Calculated properties

Within r2SCAN meta-GGA, Co3Fe (space group P2/m) is found to have a C46 of -32.9 GPa. Within HSE06 with spin–orbit coupling, hole-type charge carriers in AlO6Y3 (space group R-3) is found to have a thermopower at 600 K for a doping level of 1e+18 cm⁻³ of 767 μV/K, a thermopower at 600 K for a doping level of 1e+19 cm⁻³ of 569 μV/K, a thermopower at 600 K for a doping level of 1e+20 cm⁻³ of 371 μV/K and a thermopower at 600 K for a doping level of 1e+21 cm⁻³ of 178 μV/K. Within r2SCAN meta-GGA, CrS4V2 (space group C2/m) is found to have a zz component of the Cr electric-field-gradient tensor in its principal axis system of 1.92 ×10²¹ V/m², a quadrupole asymmetry parameter for chromium of 0.60, a magnitude of CQ(Cr) of 6.97 MHz, a highest pure quadrupole resonance frequency of chromium of 3.69 MHz, a zz component of the V electric-field-gradient tensor in its principal axis system of -3.38 ×10²¹ V/m² and a quadrupole asymmetry parameter for vanadium of 0.63. Within BLYP, CrCs2O4 (space group Pnma) is found to have a volume per atom of 23.9 A^3/atom. As measured, it has a volume of 20.71 Å³/atom (diffraction). Within HSE06 hybrid DFT, AuBiPb (space group Fddd) is found to have a near-Fermi-level density of states (DOS, window half-width ≈ 0.4 eV) of 0.359 states/eV per atom. AsAuSe4Tl2 (space group C2) was studied in r2SCAN+rVV10, where its Tl 6s electron count per atom (filled states) equals 1.9, its centroid of the occupied Tl 6s PDOS (E_VBM = 0) equals -4.64 eV, its Tl 6p electron count per atom (filled states) equals 1.0, its Au 5d electron count per atom (filled states) equals 9.6, its centroid of the occupied Au 5d PDOS (E_VBM = 0) equals -3.61 eV and its As 4s electron count per atom (filled states) equals 1.5. Fe(111) with a Co2B(110) overlayer was studied in r2SCAN+rVV10, where its ideal work of separation equals 6.38 J m⁻², its shortest nearest-neighbor distance across the interface equals 2.28 angstrom and its ΔΦ (Co2B relative to Fe) equals 1.34 eV. CaS(100) grown on InP(110) was studied in r2SCAN+rVV10 with HSE06 band edges, where its valence-band offset (CaS minus InP) equals -1.30 eV and its conduction-band offset (CaS minus InP) equals 0.712 eV.